Simulation summary

La₂Zn₂BN₃ in Pmma; r2SCAN; formation energy: -0.95 eV per atom
Ag₂CdSiSeS₃ in Pmn2₁; r2SCAN+rVV10; bulk modulus B_0: 63 GPa
Ba₂RuBiO₆ in Fm3̄m; PBEsol (remark: not the ground state; doubtful: the gap is so narrow that the bands may be inverted); effective mass of electrons: 1.43 m_e
AgYAl₄ in Immm; rVV10; electronic density of states near the Fermi level (within about 0.2 eV): 0.413 states/eV per atom
Ba2Mg2As3 in C2/m; r2SCAN+rVV10; effective mass of electrons: 0.60 m_e
Cu4As in I4/m; r2SCAN; reflectance (λ = 450 nm): 58 %; reflectance (λ = 550 nm): 61 %; reflectance (λ = 633 nm): 64 %; reflectance (λ = 650 nm): 65 %
ferrous hydroxychloride in C2/m; r2SCAN+U and HSE06 (remark: has imaginary modes); ε_inf: 2.99; refractive index (RI): 1.73; birefringence magnitude: 0.037; reflectance R (hν < E_g): 0.071; α_el: 9.79 Å³ per formula unit; highest polar longitudinal optical phonon frequency: 3741 cm^-1
Cu4AgBe3 in P4/mmm, spin-orbit: if heavy; r2SCAN; ω_log: 23.6 meV; λ × mean-squared phonon energy from r2SCAN (SOC correction included, if any): 372 meV²
Ta2Se9 in C2/c; r2SCAN+rVV10 shifted to the HSE06 gap; calculated onset energy in excess of the band gap E_g: 0.08 eV; threshold energy for direct absorption of 10 per micrometer: 2.07 eV; α at 589 nm (direct transitions only): 11 per μm; ideal solar cell efficiency for a 0.5 μm thick absorber with direct absorption only: 29.8 %
CaPtIn₅ in P4/mmm; r2SCAN (remark: metallic, and in good metals electrons carry most of the heat); κ_el at 300 K from the Wiedemann–Franz relation: 51 W/(m K); K/μ: 2.30; v_l: 3.48 km s⁻¹; shear wave velocity: 1.83 km s⁻¹; average sound velocity: 2.04 km s⁻¹; Debye characteristic temperature: 212 K; κ_L,min: 0.48 W/(m K)
YIn₃O₆ in Pmc2₁; r2SCAN; formation energy: -2.29 eV per atom
GaAlAsSb in Pmm2, -1.5% biaxial strain in the (001) plane; PBEsol; average volume per atom: 25.4 Å3/atom
copper(II) selenide in P4/nmm; r2SCAN; total magnetic moment per atom: 0.00 μ_B/atom
Bi4VTe7 in P-3m1, at 300 K; r2SCAN+rVV10; κ-weighted median phonon group velocity for transport along the most conductive direction: 1.0 km s⁻¹; median relaxation time of heat-carrying phonons along the highest-κ direction: 17 ps
Ca₆PtZn₅ in Cmmm; r2SCAN; bandwidth of hyperbolic dispersion: 0.00 eV; mean ε2 over 800–2500 nm (interband only, no Drude term): 16
LaCuTe₂ in P4̄2₁m; r2SCAN+rVV10; E_hull: 231 meV per atom; cohesive energy: 4.34 eV per atom; D_calc: 5.95 g/cm³; energy of formation including the spin-orbit interaction: -0.994 eV per atom
C₁₆H₂₂CdN₄O₈ in P1̄; r2SCAN+rVV10; avg. Bader charge (N): -1.09 e; avg. Bader charge (H): 0.29 e; avg. Bader charge (Cd): 1.38 e; avg. Bader charge (C): 0.42 e; avg. Bader charge (O): -1.27 e
Zr₆BiSb in Pm3̄; r2SCAN; ε_2^inter(3 eV): 11; ε_2^inter(5 eV): 11
KBaSbO₄ in I4mm; r2SCAN; calculated SOC-corrected minimum direct gap: 3.32 eV
MnGeON in P4/nmm; r2SCAN + SOC; magnetocrystalline anisotropy constant: 1.45 MJ/m³; E_MCA: 0.49 meV per magnetic atom
CuCoO₂ in C2/m; r2SCAN; energy of the first peak relative to the first inflection point: 0.4 eV
SrCr2PaO8 in I-4m2; r2SCAN+U; in-plane (ab) electron effective mass: 31 m_e; effective electron mass in the c direction: 0.98 m_e
Ca₆Bi₂AsP in P2₁/c, C substitutional on As; r2SCAN+rVV10 with HSE06 band edges; 0–0 transition energy for electron capture starting from charge state 0: 0.74 eV; lattice reorganization energy λ (e⁻ capture, initial q = 0): 0.31 eV; average phonon energy for electron capture in charge state 0: 24 meV; Huang–Rhys factor (lower bound) for electron capture in the 0 charge state: 12.9; configuration-coordinate crossing-point barrier for electron capture by the 0 charge state: 0.14 eV; E_em (radiative e⁻ capture, initial charge 0): 0.42 eV
calcium magnesium silicide in P6̄2m; r2SCAN; electron occupation of the 3p subshell per silicon atom: 4.4; VBM-referenced center of mass of the occupied Si 3p partial DOS: -1.98 eV
wurtzite-stannite CZTS; HSE06; formation energy: -0.57 eV per atom [measured: Cu2ZnSnS4 (I-4): formation enthalpy = -467.6 kJ/mol]
monoclinic lanthanum tantalate, conduction-band electrons; r2SCAN + SOC; absolute Seebeck coefficient S(T = 900 K) at doping level N = 1e+18 cm⁻³: -765 uV/K; absolute Seebeck coefficient S(T = 900 K) at doping level N = 1e+19 cm⁻³: -567 uV/K; absolute Seebeck coefficient S(T = 900 K) at doping level N = 1e+20 cm⁻³: -369 uV/K; absolute Seebeck coefficient S(T = 900 K) at doping level N = 1e+21 cm⁻³: -174 uV/K
Ru3Se8 in R-3; r2SCAN; C15: -1.3 GPa
Rb5I4Br in I4/mmm; r2SCAN + SOC; valence-band spin splitting: 0.00 meV; VB spin-splitting coefficient α: 0.00 eV Å; CB spin splitting: 0.00 meV; linear spin-splitting coefficient of the conduction band: 0.00 eV Å
orthorhombic cesium dihydrogen arsenate; r2SCAN; electron occupation of the 5p subshell per cesium atom: 6.0; VBM-referenced center of mass of the occupied Cs 5p partial DOS: -5.53 eV; electron occupation of the 1s subshell per hydrogen atom: 0.4; VBM-referenced center of mass of the occupied H 1s partial DOS: -6.33 eV; electron occupation of the 4s subshell per arsenic atom: 0.6; VBM-referenced center of mass of the occupied As 4s partial DOS: -8.29 eV
Heusler LiPd₂Ga, (3 3 1) surface plane; r2SCAN; specific surface energy: 1.20 J m-2
Al₃CrO₆ in Pc; r2SCAN+U shifted to the HSE06 gap; threshold energy for direct absorption of 1 per micrometer: 5.42 eV; calculated onset energy in excess of the band gap E_g: 0.13 eV; threshold energy for direct absorption of 10 per micrometer: 5.46 eV; α at 589 nm (direct transitions only): 0.00 per μm; ideal solar cell efficiency for a 0.5 μm thick absorber with direct absorption only: 0.0 %
P41212 SiO2(101) on P63/mmc MoS2(0001); r2SCAN+rVV10 with HSE06 band edges; valence band offset E_v(film) − E_v(substrate): -3.77 eV; conduction band offset E_c(film) − E_c(substrate): 2.34 eV